Q: What does HSE06 give for rhombohedral Cs₄ZnP₂ in R3̄m, #166?
A: The calculated bandgap is 1.60 eV.

Task: estimate the PBEsol+SOC result for cubic VRh in Pm3̄m, #221.
Answer: calculated bandgap 0.00 eV

Task: estimate the HSE06 result for BaBiO3 in P-1 (remark: doubtful).
Answer: calculated bandgap 0.51 eV

Task: estimate the HSE06 result for In4S3 in Pnnm.
Answer: calculated bandgap 1.03 eV

Task: estimate the G0W0 with spin-orbit coupling result for orthorhombic YSc₂N₃ in Immm, #71.
Answer: calculated bandgap 1.13 eV

Q: What does HSE06 give for monoclinic BaSeP₂O₈ in C2/m, #12?
A: The calculated bandgap is 4.40 eV.

Q: What does PBEsol+DMFT give for CrMo3C2N2 in P3m1?
A: The calculated bandgap is 0.00 eV.

Q: What does HSEsol give for tetragonal Nb₃Pd₂ in I4/mmm, #139 (+3% biaxial strain in the (001) plane)?
A: The calculated bandgap is 0.00 eV.

Q: What does HSE06 give for orthorhombic TlAgUS₃ in Cmcm, #63?
A: The calculated bandgap is 1.96 eV.

Q: What does r2SCANh give for tetragonal RaSr₃Zr₄O₁₂ in I4mm, #107?
A: The calculated bandgap is 4.69 eV.

Q: What does r²SCAN give for Au12In3Ga in P4/mmm?
A: The calculated bandgap is 0.00 eV.

Q: What does HSE06 give for Al2TiO5 in Pnma?
A: The calculated bandgap is 5.75 eV.

Task: estimate the HSE06 result for the (112̄0) surface of hexagonal SrAuAs in P6̄m2, #187 (8.9 Å film).
Answer: calculated bandgap 0.69 eV

Task: estimate the HSE06 result for tetragonal MnBiO₄ in I4₁/amd, #141.
Answer: calculated bandgap 0.79 eV

Task: estimate the r2SCAN+rVV10 result for monoclinic La₂TiWS₆ in P2₁, #4.
Answer: calculated bandgap 0.00 eV

Task: estimate the HSE06 result for trigonal LiInSiF₆ in P312, #149.
Answer: calculated bandgap 4.87 eV

Task: estimate the HSE06 result for Sc2SiSe in R-3m (+3% uniaxial strain along [11-20], other dimensions held).
Answer: calculated bandgap 0.00 eV

Task: estimate the r²SCAN result for Ca2Pd3CuAs4 in P-4m2.
Answer: calculated bandgap 0.00 eV

Task: estimate the HSE06 result for orthorhombic ordered Mg₀.₇₅Zn₀.₂₅S₀.₂₅Te₀.₂₅Se₀.₅ in Amm2, #38 (on the lattice of Cd3ZnSTeSe2).
Answer: calculated bandgap 1.73 eV

Task: estimate the TM result for orthorhombic ordered In₀.₂Ga₀.₄Al₀.₄P in Imm2, #44.
Answer: calculated bandgap 1.49 eV

Q: What does GW (G₀W₀@r2SCAN) give for monoclinic C₅H₅BO₄ in P2₁/c, #14 (+1.2% biaxial strain in the (001) plane)?
A: The calculated bandgap is 5.39 eV.

Task: estimate the HSEsol result for monoclinic Y₅Ge in C2/m, #12.
Answer: calculated bandgap 0.00 eV

Q: What does HSE06 give for CePaSe2 in R-3m?
A: The calculated bandgap is 0.00 eV.

Q: What does HSE06 give for orthorhombic Ca₃SiO in Pnma, #62?
A: The calculated bandgap is 0.65 eV.
Measurements on it find a band gap of 0.87 eV (powder, diffuse reflectance).

Task: estimate the HSE06 result for Ba(AsF6)F in P-1.
Answer: calculated bandgap 6.39 eV

Q: What does PBEsol+DMFT give for Mn3Rh2Se8 in C2/m (remark: not the ground state)?
A: The calculated bandgap is 0.00 eV.

Q: What does GW (G₀W₀@PBE) give for monoclinic KH₂PO₃S in Cm, #8 (+3% biaxial strain in the (001) plane)?
A: The calculated bandgap is 7.15 eV.

Q: What does MS1 give for trigonal GaAl₅P₅Sb in P3m1, #156 (on the lattice of GaAl5P5As)?
A: The calculated bandgap is 0.19 eV.

Task: estimate the r²SCAN result for Ca3CrS5 in P63/mcm.
Answer: calculated bandgap 0.00 eV

Task: estimate the mBJ result for In2GaAl2N5 in I-4m2.
Answer: calculated bandgap 1.92 eV

Task: estimate the r²SCAN result for rhombohedral NiPt₂Ge₄ in R3̄m, #166.
Answer: calculated bandgap 0.00 eV

Task: estimate the HSE06 result for trigonal ordered Mg₀.₅Zn₀.₅MoN₂ in P3̄m1, #164.
Answer: calculated bandgap 1.39 eV